Simulation summary

Formula	Symmetry	System	Theory	Remark	Result	lab value
ZnPtO3	R-3	at 600 K	r2SCAN	-	κ_L along a 6.5 W m⁻¹ K⁻¹; lattice contribution to the b-axis thermal conductivity 6.5 W m⁻¹ K⁻¹; lattice thermal conductivity along the c axis 3.6 W m⁻¹ K⁻¹	-
Ba3TeSe2	P-3m1	at 300 K	r2SCAN+rVV10	-	lattice heat conductivity 5.4 W m⁻¹ K⁻¹; lattice thermal conductivity κ_pure of isotopically pure material 5.5 W m⁻¹ K⁻¹; phonon thermal conductivity κ_ph in grains of size 100 nm 3.8 W m⁻¹ K⁻¹; lattice thermal diffusivity (D_lat) 5.1 mm²/s; C_V/V 1.06 MJ/(m³ K); heat-capacity-weighted anharmonic linewidth-to-frequency ratio in percent 0.97	-
BaCaCuO₃	#12	temperature: 600 K	r2SCAN	-	lattice heat conductivity 2.2 W m⁻¹ K⁻¹; lattice thermal conductivity κ_pure of isotopically pure material 2.2 W m⁻¹ K⁻¹; phonon thermal conductivity κ_ph in grains of size 100 nm 1.9 W m⁻¹ K⁻¹; lattice thermal diffusivity (D_lat) 0.82 mm²/s; C_V/V 2.73 MJ/(m³ K); heat-capacity-weighted anharmonic linewidth-to-frequency ratio in percent 6.3	-
tetragonal bismuth(III) oxychloride	#129	temperature: 300 K	r2SCAN+rVV10	-	κ_L along a 5.3 W m⁻¹ K⁻¹; lattice contribution to the b-axis thermal conductivity 5.3 W m⁻¹ K⁻¹; lattice thermal conductivity along the c axis 1.4 W m⁻¹ K⁻¹	thermal conductivity 1.2 W/(m K) (polycrystal, in the basal plane, 295 K)
nickel(III) fluoride	#148	temperature: 300 K	r2SCAN+U	-	κ_L along a 10 W m⁻¹ K⁻¹; lattice contribution to the b-axis thermal conductivity 10 W m⁻¹ K⁻¹; lattice thermal conductivity along the c axis 15 W m⁻¹ K⁻¹	-
Sr₆Cr₉O₂S₂₂	#148	temperature: 600 K	r2SCAN	metallic, and in good metals electrons carry most of the heat; the lattice part leaves out scattering by electrons, so may be too high	lattice heat conductivity 0.67 W m⁻¹ K⁻¹; lattice thermal conductivity κ_pure of isotopically pure material 0.67 W m⁻¹ K⁻¹; phonon thermal conductivity κ_ph in grains of size 100 nm 0.63 W m⁻¹ K⁻¹; lattice thermal diffusivity (D_lat) 0.35 mm²/s; C_V/V 1.94 MJ/(m³ K); heat-capacity-weighted anharmonic linewidth-to-frequency ratio in percent 6.2	-
BiFePtO₆	#163	temperature: 600 K	r2SCAN+U	-	κ_L along a 5.9 W m⁻¹ K⁻¹; lattice contribution to the b-axis thermal conductivity 5.9 W m⁻¹ K⁻¹; lattice thermal conductivity along the c axis 5.4 W m⁻¹ K⁻¹	-
potassium chromite	#166	temperature: 300 K	r2SCAN+U	-	lattice heat conductivity 23 W m⁻¹ K⁻¹; lattice thermal conductivity κ_pure of isotopically pure material 23 W m⁻¹ K⁻¹; phonon thermal conductivity κ_ph in grains of size 100 nm 16 W m⁻¹ K⁻¹; lattice thermal diffusivity (D_lat) 8.4 mm²/s; C_V/V 2.71 MJ/(m³ K); heat-capacity-weighted anharmonic linewidth-to-frequency ratio in percent 0.82	-